First-principles data

Ba2AlGa3Te8 (P-42m)
functional: r²SCAN+rVV10
remark: doubtful: it includes the strain energy of another functional's geometry
formation energy: -0.96 eV per atom

Si0.77La0.16Ti0.07O1.396N0.349 glass
functional: a learned potential
density: 3.211 g/cm³
number density: 71.335 atoms/nm³
mean coordination of the cations: 4.506

Cs4GeTe6 (P2_1/c)
functional: r²SCAN+rVV10
electron density of states mass: 1.4 m_e
effective density of conduction states at 300 K: 4e+19 per cm³
distance to the next conduction band: 0.00 eV
hole mass: 5.3 m_e
hole density of states mass: 5.6 m_e
effective density of valence states at 300 K: 3.3e+20 per cm³

RbTlCu2Se2 (Cmcm)
functional: r²SCAN+rVV10
mean Bader charge (Rb): 0.79 e
mean Bader charge (Tl): 0.46 e
mean Bader charge (Cu): 0.19 e
mean Bader charge (Se): -0.81 e

Ba2GeTe2Se2 (P21/m), (001) surface, ending in Ba over Te, from the bulk band edges
functional: HSE06 hybrid DFT
surface ionization energy: 4.00 eV

V3Al(100) surface (Pm-3n), terminated by a half layer of V, with V2Al beneath
functional: r2SCAN meta-GGA
surface energy: 2.32 J/m²

VCr2SiC4 (P3m1)
functional: MACE-MPA-0 (machine-learned potential)
volume: 10.2 Å³ per atom

ilmenite-type silver bismuthate
functional: r²SCAN + spin-orbit coupling
remark: The undoped crystal's own electrons and holes change the coefficient by 10 μV/K or more up to 10²¹ per cm³ at 300 K, up to 10²¹ at 600 K and up to 10²¹ at 900 K, and the second set's often at heavier doping and lower temperature too. Those values, of which some even have their sign reversed, hang on the overlap, and on giving electrons and holes the same relaxation time. r2SCAN can close a real gap. HSE06 gives these bands no gap
undoped Seebeck coefficient (a, 300 K): -35 μV/K
undoped Seebeck coefficient (a, 600 K): -52 μV/K
undoped Seebeck coefficient (a, 900 K): -59 μV/K
undoped Seebeck coefficient (c, 300 K): 12 μV/K
undoped Seebeck coefficient (c, 600 K): -23 μV/K
undoped Seebeck coefficient (c, 900 K): -35 μV/K

GaAlO3 (R-3c), random mixed crystal
functional: HSE06 hybrid DFT
calculated band gap with spin-orbit coupling: 5.94 eV
calculated least direct gap: 6.13 eV
calculated gap bowing: 1.90 eV
experiment: GaAlO3 (alloy, R-3c): band gap 6.45 eV (film, XPS energy-loss onset)

LiCrV(PO4)2(OH)2 (P1)
functional: HSE06 hybrid DFT
calculated least direct gap: 2.58 eV

iridium sesquisulfide (Pbcn), at a temperature of 300 K
functional: r2SCAN meta-GGA
frequency below which heat is carried in 100 nm grains (50%): 95 cm-1
frequency below which heat is carried in 100 nm grains (90%): 151 cm-1

AgCrSnSe2S2 (Imm2), at a temperature of 600 K
functional: r2SCAN meta-GGA
lattice thermal conductivity within one 100 nm grain (a): 0.91 W/(m K)
lattice thermal conductivity within one 100 nm grain (b): 1.1 W/(m K)
lattice thermal conductivity within one 100 nm grain (c): 0.86 W/(m K)

AcCm3N4 (Amm2)
functional: r2SCAN meta-GGA
formation energy with spin-orbit coupling: -1.452 eV/atom
states at Fermi level with spin-orbit coupling: 0.018 per eV per atom

PtPd8As2 (P-1), neutral As_Pd center (next to 3 As, 8 Pd and 1 Pt), 33-atom supercell, elemental reference states
functional: HSE06 hybrid DFT
remark: doubtful: it includes the strain energy of another functional's geometry
formation energy: 0.05 eV

La3Fe2Si2N3 (I4/mmm)
functional: HSE06 hybrid DFT
calculated band gap: 0.00 eV

WIrZn (P4/nmm)
functional: r2SCAN meta-GGA
permittivity at 633 nm (ε1): 12
permittivity at 633 nm (ε2): 27